DFT results

## antiperovskite Rb3AuO
r2SCAN+rVV10 results
volume: 32.4 Å³/atom
experimental value: volume = 33.29 Å³/atom (diffraction)

## tetragonal Sc2RuIn in P4/mmm
DFT-LDA results
remark: doubtful: it includes the strain energy of another functional's geometry
formation enthalpy: -0.61 eV atom⁻¹

## monoclinic ZrO2, O vacancy neighboring Y replacing Zr (V_O–Y_Zr)
DFT (r2SCAN) results
(+/0) donor level above the valence band: 3.08 eV
(0/-) acceptor level above the valence band: 3.75 eV

## CsNbB2O6 in Pmn21
LAK results
lattice constant a: 7.580 Å
unit-cell parameter b: 4.040 Å
unit-cell edge length c: 9.745 Å
experimental value: a = 7.527, b = 3.988, c = 9.717 Å (diffraction, on the paper's own axes)

## monoclinic B2S2O9 in C2
r2SCAN+rVV10 results
mean B on-site force constant: 488 N/m
mean S on-site force constant: 1279 N/m
mean O on-site force constant: 439 N/m

## monoclinic Mn4PdS8 in C2/m
DFT (r2SCAN) results
elastic stiffness constant C46: -3.7 GPa

## tetragonal Ba3CaS4 in P4/mmm
DFT (PBEsol) results
lowest zone-center optical phonon frequency (negative if imaginary): 46.26 cm⁻¹

## monoclinic C16H13Br2ClN2O3 in P21
r2SCAN+rVV10 results
hole effective mass mh* at 11° to the [101] axis: 1.9 m₀
b-axis hole mass mh,b: 7.9 m₀
hole effective mass mh* at 8° to the [10−1] axis: 16 m₀

## orthorhombic PtRuO4 in Cmmm
DFT (r2SCAN) results
elastic stiffness constant C44: 94.8 GPa
elastic stiffness constant C55: 128 GPa
elastic stiffness constant C66: 21.9 GPa

## tetragonal Sc2PdGa2 in P4/mbm
DFT (r2SCAN) results
volume: 18.0 Å³/atom

## monoclinic La3Y3Bi3Te2Se in Cm, 4 GPa
DFT (PBEsol) results
remark: without LO-TO splitting
highest Γ-point phonon frequency: 181 cm⁻¹

## amorphous O-In (40 at.% In, balance O), Ru replacing In (Ru_In), mean of the individual site values
hybrid DFT (HSE06) results
remark: this method failed its lab check; a learned potential made the glass
(3+/2+) triple donor level above the valence band: 0.51 eV
(3+/2+) triple donor level below the conduction band: 1.61 eV
(2+/+) double donor level above the valence band: 1.58 eV
(2+/+) double donor level below the conduction band: 0.54 eV